First-principles data

NaGaI4 (space group I-4) by MACE-MPA-0 (machine-learned potential) → frequency of the lowest Γ-point optical mode (negative values denote imaginary frequencies) 22.64 cm^-1
PtTi2Te4 (space group C2/m, monoclinic) by r2SCAN+rVV10 (remark: the magnetic order is undecided) → highest magnetic moment on any atom 0.31 μB, saturation magnetic polarisation J_s 0.01 T, unsigned degree of spin polarisation at E_F 53 %, E(lowest non-FM order) − E(FM) 0.0 meV per magnetic atom
CuP4I (space group P2_1, monoclinic) by r2SCAN meta-GGA → calculated band-gap energy 0.99 eV
CaSF (space group Cmce), at 600 K by r2SCAN meta-GGA → median mean free path of heat carriers 4.2 nm, median group velocity v_g of the heat carriers 3.2 km/s, median phonon scattering time for heat-carrying modes 1.1 ps
Cd3ZnTe4 (space group I-42m, tetragonal) by r2SCAN shifted to the HSE06 gap + spin-orbit coupling → calculated E_onset − E_g 0.18 eV, lowest photon energy with direct absorption coefficient α_dir ≥ 10 μm⁻¹ 2.68 eV, α at 589 nm (direct transitions only) 4.5 per μm, η_max of an ideal 0.5 μm thick solar cell (direct transitions only) 28.2 %
MoCoPt2 (space group P4/mmm, tetragonal) by MACE-MPA-0 (machine-learned potential) → frequency of the lowest Γ-point optical mode (negative values denote imaginary frequencies) 77.46 cm^-1
Sc6Ir5In (space group Immm) by r2SCAN meta-GGA → plasma energy 2.29 eV, Fermi-surface rms average of v_F 4.25 ×10⁵ m/s, bulk resistivity × electron mean free path 44.1 ×10⁻¹⁶ Ω m², lowest plasma frequency ω_p 2.10 eV, maximum Drude plasma frequency 2.58 eV, product of resistivity and electron mean free path along the most favourable axis 42.0 ×10⁻¹⁶ Ω m²
h-magnesia (space group P6_3/mmc, hexagonal), temperature: 300 by r2SCAN meta-GGA → c-axis phonon thermal conductivity κ_ph at T = 300 K (Boltzmann transport equation, r²SCAN meta-GGA) 128.95 W/(m·K), κ_L(isotopically pure)/κ_L(natural) − 1 (r2SCAN, 300 K) 8.2 %; vs experimental value: MgO (Fm-3m): thermal conductivity = 34.3 W/(m K) (ceramic, 293 K, 3-7% porosity)
C32H26CoF6N2O6 (space group P-1, triclinic) by HSE06 hybrid DFT → calculated minimum vertical gap between the valence and conduction bands 3.29 eV
MgPdPtIn (space group F-43m) by r2SCAN meta-GGA → shortest Mg–Pd distance 2.78 Å, shortest Mg–Pt distance 2.78 Å, shortest Pd–In distance 2.78 Å
TiNiRhAu (space group Pmmm, orthorhombic) by r2SCAN meta-GGA → plasma energy 2.54 eV, Fermi-surface rms average of v_F 4.81 ×10⁵ m/s, bulk resistivity × electron mean free path 41.3 ×10⁻¹⁶ Ω m², lowest plasma frequency ω_p 2.25 eV, maximum Drude plasma frequency 2.98 eV, product of resistivity and electron mean free path along the most favourable axis 32.2 ×10⁻¹⁶ Ω m²
thortveitite-type cobalt pyroarsenate, under an applied pressure of 15 GPa by vdW-DF2 (remark: doubtful: the cell isn't fully relaxed) → V/N 11.5 Å³/atom; vs experimental value: Co2As2O7 (P-1) at ambient pressure: volume = 11.81 Å³/atom (295 K, diffraction)
LaCuPb (space group P63/mmc) by r2SCAN meta-GGA → resistivity–mean free path product along the worst axis 123 ×10⁻¹⁶ Ω m²
KLiRuF6 (space group P312, trigonal) by HSE06 hybrid DFT → calculated band-gap energy 2.53 eV
strontium orthoborate (space group R-3c, rhombohedral), holes by r2SCAN + spin-orbit coupling → maximum PF/τ at 300 K 16 ×10¹⁰ W/(m K² s), maximum PF/τ at 600 K 24 ×10¹⁰ W/(m K² s), maximum PF/τ at 900 K 25 ×10¹⁰ W/(m K² s)
InGaY4Sb6 (space group Cm, monoclinic) by MACE-MPA-0 (machine-learned potential) → frequency of the lowest Γ-point optical mode (negative values denote imaginary frequencies) 35.84 cm^-1
Ni3Sn (space group I4/mmm, tetragonal), under biaxial strain of -2% in the (110) plane by rev-vdW-DF2 → density of states within about 0.2 eV of the Fermi energy 0.621 states/eV per atom, average Fermi velocity 4.218 10⁵ m/s
CsSmSe2 (space group R-3m) by r2SCAN+rVV10 → V/N 33.2 Å³/atom
Mn2SbVO6 (space group P2_1/c, monoclinic), (010) facet, 5.4 Å thick layer by HSE06 hybrid DFT (remark: not the ground state) → avg. NN distance r_NN 1.846 Å, distance between the top and bottom atomic planes of the slab 6.037 Å, separation of the closest pair of atoms 1.616 Å
Hf4C2BiP (space group P-6m2, hexagonal) by r2SCAN meta-GGA → n(Hf 5d) per atom summed over filled states 3.0, n(C 2p) per atom summed over filled states 3.4, E_F-referenced center of mass of the occupied C 2p partial DOS -3.65 eV, n(Bi 6s) per atom summed over filled states 1.7, E_F-referenced center of mass of the occupied Bi 6s partial DOS -11.87 eV, n(Bi 6p) per atom summed over filled states 3.4
HfRh2Zn (space group Immm, orthorhombic) by GGA-PBEsol → a-axis length 4.379 Å, lattice constant b 4.382 Å, c-axis lattice parameter 6.199 Å, theoretical density 12.55 g/cm³, avg. NN distance r_NN 2.682 Å, average nearest-neighbor distance around Hf (CN = 8) 2.683 Å
Ca2Pt3AuSn4 (space group P-4m2, tetragonal) by r2SCAN meta-GGA → resistivity–mean free path product along the worst axis 44.8 ×10⁻¹⁶ Ω m²
LaAu2Ga2 (space group P4/nmm, tetragonal) by r2SCAN meta-GGA (remark: metallic, and in good metals electrons carry most of the heat) → B/G 2.99, longitudinal speed of sound 3.70 km/s, shear-wave speed c_s 1.78 km/s, mean sound velocity v_m 2.00 km/s, Debye temperature T_D 217 K, minimal lattice thermal conductivity (k_min) 0.53 W/(m·K)
TiTa3Nb4 (space group P4/mmm, tetragonal) by GGA-PBEsol → compression modulus 181 GPa